Simulation summary

1. MgTa2Pt4Zn in R-3m, #166: PBEsol density of states within about 0.2 eV of the Fermi level 0.655 states/eV per atom
2. Cu3Au-type VPt3, -3% [001] uniaxial strain: PBEsol density of states within about 0.2 eV of the Fermi level 1.060 states/eV per atom, mean Fermi velocity 2.531 10⁵ m/s, spin polarisation near the Fermi level 73.76 %, largest spin moment on one atom 1.411 μB, energy relative to the unstrained cell 10.44 meV/atom, uniaxial stress, positive in tension -7.459 GPa; vs expt.: unstrained VPt3 (phase not stated): ordered moment = 1 μB (for V, 1.7 K, atomically ordered)
3. Ta2Se3 in P21/m, #11: r2SCAN+SOC density of states within about 0.2 eV of the Fermi level 0.378 states/eV per atom
4. Ti5Mo3 in P4/mmm, #123, -0.75% [001] uniaxial strain: MS-B86bl density of states within about 0.2 eV of the Fermi level 1.546 states/eV per atom
5. Nb2WB6 in R-3m, #166: r2SCAN density of states within about 0.2 eV of the Fermi level 0.395 states/eV per atom
6. Ba2Cu3S5 in Cmmm, #65, (001) plane strained biaxially by +2%: HISS (remark: doubtful: it relaxed to a cell whose proportions differ from the given one's by over 8%) density of states within about 0.2 eV of the Fermi level 0.095 states/eV per atom, energy relative to the unstrained cell 8.339 meV/atom, mean in-plane stress, positive in tension 2.609 GPa
7. MnCo4Al5 in P4/mmm, #123: r2SCAN (remark: doubtful) density of states within about 0.2 eV of the Fermi level 0.337 states/eV per atom, spin polarisation near the Fermi level 5.82 %, largest spin moment on one atom 2.811 μB
8. L12 Fe3Ge: r2SCAN density of states within about 0.2 eV of the Fermi level 0.396 states/eV per atom, mean Fermi velocity 5.271 10⁵ m/s, spin polarisation near the Fermi level 9.14 %, largest spin moment on one atom 2.716 μB; vs expt.: ordered moment = 2.2 μB (for Fe, by magnetisation measurements)
9. V2Cu3Ni3 in Pmmm, #47, +3.6% strain along the [010] axis, no transverse cell relaxation: TASK density of states within about 0.2 eV of the Fermi level 1.019 states/eV per atom, spin polarisation near the Fermi level 89.55 %, largest spin moment on one atom 2.200 μB
10. IrAg7 in Fm-3m, #225, at p = 3 GPa: r2SCAN+rVV10 density of states within about 0.2 eV of the Fermi level 0.366 states/eV per atom
11. YScZnAg in P4mm, #99: HISS+SOC density of states within about 0.2 eV of the Fermi level 0.495 states/eV per atom, mean Fermi velocity 4.769 10⁵ m/s
12. CrRh in Pmma: vdW-DF3-opt2 density of states within about 0.2 eV of the Fermi level 1.032 states/eV per atom, mean Fermi velocity 3.454 10⁵ m/s
13. Ta8Al in I4/mmm, #139: r2SCAN density of states within about 0.2 eV of the Fermi level 0.953 states/eV per atom
14. AgAu2InSb2 in P-4m2: r2SCAN density of states within about 0.2 eV of the Fermi level 0.317 states/eV per atom
15. NiAs-type TiTe, at p = 1.5 GPa: r2SCAN+D3(BJ)-ATM density of states within about 0.2 eV of the Fermi level 0.670 states/eV per atom, mean Fermi velocity 2.157 10⁵ m/s
16. BaAu3Si in I4mm, (100) surface, 4.7 Å film: HSEsol+SOC density of states within about 0.2 eV of the Fermi level 0.468 states/eV per atom
17. Ta3Ru3Pd2 in Pmmm, #47, (100) plane strained biaxially by -0.75%: TPSS density of states within about 0.2 eV of the Fermi level 0.737 states/eV per atom
18. La4O in Pm-3m, #221, ε_biax = -2.4% in the (110) plane, all other strains zero: HISS density of states within about 0.2 eV of the Fermi level 0.938 states/eV per atom, energy relative to the unstrained cell 11.84 meV/atom, mean in-plane stress, positive in tension -2.932 GPa
19. NbPd, (100) film, about 9 Å thick (on the ordered crystal's own axes), with Ta for the outermost Nb: LDA density of states within about 0.2 eV of the Fermi level 0.980 states/eV per atom
20. Hf2NbC3 in I4/mmm: LDA (VWN) density of states within about 0.2 eV of the Fermi level 0.249 states/eV per atom
21. LuNi5 in P6/mmm: WC density of states within about 0.2 eV of the Fermi level 1.171 states/eV per atom, spin polarisation near the Fermi level -10.27 %, largest spin moment on one atom 0.268 μB
22. Ba2Pd6GaAs in R-3m, -0.5% uniaxial strain along [0001]: AM05 (remark: doubtful: the average over energy may be far from the value at the Fermi level itself, and can even change the other way) density of states within about 0.2 eV of the Fermi level 0.307 states/eV per atom
23. UGeSe in I4/mmm, #139, +1.5% strain along the [001] axis, no transverse cell relaxation: r2SCAN density of states within about 0.2 eV of the Fermi level 1.897 states/eV per atom, spin polarisation near the Fermi level 90.98 %, largest spin moment on one atom 2.079 μB; vs expt.: unstrained UGeSe (UGeTe type, I4/mmm): ordered moment = 0.3 μB (for U)
24. Cu3In in P63/mmc, #194: HSE06 density of states within about 0.2 eV of the Fermi level 0.278 states/eV per atom